{"compound": "2H-silver", "system": "P = 3 GPa", "method": "PET-OMat-S (machine-learned potential)", "remark": "without LO-TO splitting", "maximum zone-center phonon frequency (no LO-TO splitting) [cm^-1]": 173}
{"compound": "HfWN₂", "space_group": "#187", "method": "DFT (LDA)", "remark": "without LO-TO splitting", "maximum zone-center phonon frequency (no LO-TO splitting) [cm^-1]": 606}
{"compound": "CuPt-ordered InGaP2", "space_group": "R3m", "method": "PET-OMAD-S (machine-learned potential)", "remark": "without LO-TO splitting", "maximum zone-center phonon frequency (no LO-TO splitting) [cm^-1]": 345, "measured": "InGaP2 (alloy, F-43m): highest zone-centre phonon 372 cm⁻¹ (infrared transmission)"}
{"compound": "Heusler YCu₂In", "space_group": "#225", "method": "PET-OMAD-S (machine-learned potential)", "remark": "without LO-TO splitting", "maximum zone-center phonon frequency (no LO-TO splitting) [cm^-1]": 191}